First-principles data

Calculations on Ge50Te38As12 glass with r2SCAN+rVV10 (remark: a learned potential made the glass) yield a vibrational entropy at 300 K of 5.11 k_B per atom and a zero-point energy of 23.9 meV/atom.
Calculations on Cs2UO2Se2 (C2/m) with r2SCAN+rVV10 yield an isochoric heat capacity (50 K) of 77.7 J/(mol K), an isochoric heat capacity (100 K) of 120.4 J/(mol K), an isochoric heat capacity (200 K) of 147.7 J/(mol K), an isochoric heat capacity (298 K) of 158.2 J/(mol K), an isochoric heat capacity (600 K) of 168.7 J/(mol K) and an isochoric heat capacity (1000 K) of 172.2 J/(mol K).
Calculations on NiRhGa2 (P4/mmm) with r2SCAN meta-GGA yield an energy above hull of 66 meV/atom, a cohesive energy of 4.44 eV/atom, a states at Fermi level of 0.35 per eV per atom, an unenhanced Sommerfeld coefficient of 3.24 mJ/(mol K²) and a density of 9.71 g/cm³.
With r2SCAN meta-GGA, we obtain for FeIr2Pd (R3m) an energy above hull of 119 meV/atom, a cohesive energy of 5.77 eV/atom, a states at Fermi level of 0.91 per eV per atom, an unenhanced Sommerfeld coefficient of 8.60 mJ/(mol K²), a density of 16.33 g/cm³ and a formation energy with spin-orbit coupling of -0.022 eV/atom.
Calculations on Ba2NiIrGa6 (R-3m) with r2SCAN meta-GGA yield an energy above hull of 39 meV/atom, a cohesive energy of 3.80 eV/atom, a states at Fermi level of 0.43 per eV per atom, an unenhanced Sommerfeld coefficient of 10.1 mJ/(mol K²), a density of 7.28 g/cm³ and a formation energy with spin-orbit coupling of -0.514 eV/atom.
With r2SCAN meta-GGA, we obtain for Sc4RuPt3 (I4/mmm) an energy above hull of 15 meV/atom, a cohesive energy of 6.10 eV/atom, a states at Fermi level of 0.42 per eV per atom, an unenhanced Sommerfeld coefficient of 7.92 mJ/(mol K²), a density of 10.4 g/cm³ and a formation energy with spin-orbit coupling of -1.148 eV/atom.
Calculations on iron germanide (FeGe) (C2/m) with r2SCAN meta-GGA yield an isochoric heat capacity (50 K) of 11.6 J/(mol K), an isochoric heat capacity (100 K) of 29.4 J/(mol K), an isochoric heat capacity (200 K) of 42.8 J/(mol K), an isochoric heat capacity (298 K) of 46.4 J/(mol K), an isochoric heat capacity (600 K) of 49.0 J/(mol K) and an isochoric heat capacity (1000 K) of 49.6 J/(mol K). In the lab, FeGe (cubic B20, P213) shows a heat capacity of 51.7 J/(mol K) (single crystal, 298 K, heat-pulse calorimetry).
With PBEsol+DMFT, we obtain for D019 WCo3 (P63/mmc) (+2.4% biaxial strain in the (0001) plane) an electronic heat capacity coefficient γ of 16.432 mJ/(mol K²).
With r2SCAN meta-GGA, we obtain for SrRh4Ga6 (P-6m2) an energy above hull of 108 meV/atom, a cohesive energy of 4.28 eV/atom, a states at Fermi level of 0.47 per eV per atom, an unenhanced Sommerfeld coefficient of 12.1 mJ/(mol K²) and a density of 8.32 g/cm³.
With r2SCAN meta-GGA, we obtain for MgCuAl (Amm2) an energy above hull of 51 meV/atom, a cohesive energy of 3.23 eV/atom, a states at Fermi level of 0.25 per eV per atom, an unenhanced Sommerfeld coefficient of 1.74 mJ/(mol K²) and a density of 4.04 g/cm³.
With r2SCAN meta-GGA, we obtain for In4Ga5Sn2 (P2/m) an energy above hull of 108 meV/atom, a cohesive energy of 2.65 eV/atom, a states at Fermi level of 0.39 per eV per atom, an unenhanced Sommerfeld coefficient of 10.0 mJ/(mol K²), a density of 6.61 g/cm³ and a formation energy with spin-orbit coupling of 0.109 eV/atom.
With r2SCAN+U, we obtain for K2PuTa2O7 (I4/mmm) an energy above hull of 34 meV/atom, a states at Fermi level of 0.30 per eV per atom, an unenhanced Sommerfeld coefficient of 8.4 mJ/(mol K²), a density of 7.66 g/cm³ and a states at Fermi level with spin-orbit coupling of 0.30 per eV per atom.
With r2SCAN+rVV10, we obtain for AlPSe4 (P-42c) an isochoric heat capacity (50 K) of 52.8 J/(mol K), an isochoric heat capacity (100 K) of 85.8 J/(mol K), an isochoric heat capacity (200 K) of 120.0 J/(mol K), an isochoric heat capacity (298 K) of 133.8 J/(mol K), an isochoric heat capacity (600 K) of 145.2 J/(mol K) and an isochoric heat capacity (1000 K) of 148.2 J/(mol K).
Calculations on PrHfF7 (P21) with r2SCAN, harmonic yield a ratio of the lowest phonon gap's upper edge to its lower (1 if there is no gap) by r2SCAN of 1.34, a zero-point energy by r2SCAN of 46.5 meV per atom and a vibrational entropy at 298 K by r2SCAN of 253.8 J/(mol K).
With r2SCAN, harmonic, at constant volume, we obtain for BaCu3S3 (Pm-3n) (element: Ba) a harmonic heat capacity at 298 K by r2SCAN of 163.1 J/(mol K).
With self-consistent phonons (a learned potential corrected by r2SCAN+U, on DFT's structure as the potential relaxed it when warm), we obtain for WMoO6 (P4/nmm) (temperature: 600) a lowest static frequency in the superlattice at 600 K by SCPH in a potential corrected to r2SCAN+U of -23 cm⁻¹, a static frequency of the softest mode that doubles the cell at 600 K by SCPH in a potential corrected to r2SCAN+U of -23 cm⁻¹, a static frequency of the lowest optical mode at Γ at 600 K by SCPH in a potential corrected to r2SCAN+U of -21 cm⁻¹, an anharmonicity σ at 600 K by SCPH in a potential corrected to r2SCAN+U of 0.43, a vibrational free energy at 600 K by SCPH in a potential corrected to r2SCAN+U of -43.0 meV per atom and a vibrational entropy at 600 K by SCPH in a potential corrected to r2SCAN+U of 268.0 J/(mol K).
Calculations on claudetite II (arsenic(III) oxide) (As2O3) with r2SCAN+rVV10 yield an isochoric heat capacity (50 K) of 24.5 J/(mol K), an isochoric heat capacity (100 K) of 45.5 J/(mol K), an isochoric heat capacity (200 K) of 76.0 J/(mol K), an isochoric heat capacity (298 K) of 94.5 J/(mol K), an isochoric heat capacity (600 K) of 115.0 J/(mol K) and an isochoric heat capacity (1000 K) of 121.0 J/(mol K). Measurements on it find a heat capacity of 22.86 cal/(mol K) (monoclinic, stable, 298 K).
With r2SCAN meta-GGA, we obtain for FeNiIr6 (P4/mmm) an energy above hull of 77 meV/atom, a cohesive energy of 6.50 eV/atom, a states at Fermi level of 0.98 per eV per atom, an unenhanced Sommerfeld coefficient of 18.40 mJ/(mol K²), a density of 19.29 g/cm³ and a formation energy with spin-orbit coupling of -0.009 eV/atom.
Calculations on Zr3Ti2Mn3 (P6/mmm) with PET-OMat, harmonic, at constant volume, on a structure that the potential relaxed and DFT didn't yield a harmonic heat capacity at 298 K by a learned potential of 187.2 J/(mol K).
With PBEsol+DMFT, we obtain for WFe5 (P-62m) an electronic heat capacity coefficient γ of 26.430 mJ/(mol K²).
Calculations on MoPNSe3 (C2/m) with PET-MAD, harmonic, on a structure that the potential relaxed and DFT didn't yield a ratio of the lowest phonon gap's upper edge to its lower (1 if there is no gap) by a learned potential of 1.19, a zero-point energy by a learned potential of 55.0 meV per atom and a vibrational entropy at 298 K by a learned potential of 163.8 J/(mol K).
Calculations on NiCu3 (Pm-3m) with PBEsol+DMFT yield an electronic heat capacity coefficient γ of 5.980 mJ/(mol K²).
Calculations on the (110) Ti3SiO surface (Cmcm) (thickness t = 6.0 Å) with PBEsol+DMFT yield an electronic heat capacity coefficient γ of 12.760 mJ/(mol K²).
With PET-OMAD-S (machine-learned potential), we obtain for ordered Hf0.75Ti0.25O2 (P-43m) a lowest optical phonon at the zone centre (negative if imaginary) of 106.2 cm⁻¹, a mean linear thermal expansion coefficient at 300 K of 7.638 10⁻⁶/K, a mean Grüneisen parameter at 300 K of 1.782, a heat capacity at constant pressure at 300 K of 57.36 J/(mol K) and an entropy at 298.15 K of 57.54 J/(mol K).